{"compound": "ordered Cd0.2Zn0.8Se", "space_group": "I-4m2, No. 119", "method": "HSEsol", "remark": "without LO-TO splitting", "highest zone-center phonon frequency [cm⁻¹]": 243}
{"compound": "Na2(H2SeO3)(SeO4)·H2O", "space_group": "Cmc21, No. 36", "method": "r²SCAN", "remark": "has imaginary modes; without LO-TO splitting", "highest zone-center phonon frequency [cm⁻¹]": 3774}
{"compound": "Ca2Mg3Pd2", "space_group": "C2/m, No. 12", "system": "-1% biaxial strain in the (001) plane", "method": "GGA-PBEsol", "remark": "without LO-TO splitting", "highest zone-center phonon frequency [cm⁻¹]": 272}
{"compound": "NbGa", "space_group": "Cmcm", "system": "-1.5% biaxial strain in the (010) plane", "method": "r²SCAN", "remark": "without LO-TO splitting", "highest zone-center phonon frequency [cm⁻¹]": 312}
{"compound": "Ca2Y2AgAuTe6", "space_group": "Amm2, No. 38", "system": "+2% biaxial strain in the (001) plane, other dimensions held", "method": "GGA-PBEsol", "remark": "without LO-TO splitting", "highest zone-center phonon frequency [cm⁻¹]": 172}
{"compound": "Mg2CdHgTe4", "space_group": "P3m1, No. 156", "method": "HSE", "remark": "without LO-TO splitting", "highest zone-center phonon frequency [cm⁻¹]": 266}
{"compound": "alpha-Li2IrO3", "space_group": "C2/m, No. 12", "method": "AM05", "remark": "without LO-TO splitting", "highest zone-center phonon frequency [cm⁻¹]": 672, "observed": "highest zone-centre phonon = 640 cm⁻¹ (powder, micro-Raman)"}
{"compound": "NbIrAgPt", "space_group": "Pmmm, No. 47", "method": "HSE", "remark": "without LO-TO splitting", "highest zone-center phonon frequency [cm⁻¹]": 205}
{"compound": "KGaAs2O7", "space_group": "P-1, No. 2", "method": "r²SCAN", "remark": "has imaginary modes; without LO-TO splitting", "highest zone-center phonon frequency [cm⁻¹]": 972}
{"compound": "BNbO4", "space_group": "I41/amd, No. 141", "method": "r²SCAN", "remark": "without LO-TO splitting", "highest zone-center phonon frequency [cm⁻¹]": 985}
{"compound": "GaAlAsSb", "space_group": "Pmm2, No. 25", "system": "at 3 GPa", "method": "r²SCAN", "remark": "without LO-TO splitting", "highest zone-center phonon frequency [cm⁻¹]": 366}
{"compound": "Co5PtCu", "space_group": "I4mm, No. 107", "method": "EAM (force field)", "remark": "without LO-TO splitting", "highest zone-center phonon frequency [cm⁻¹]": 301}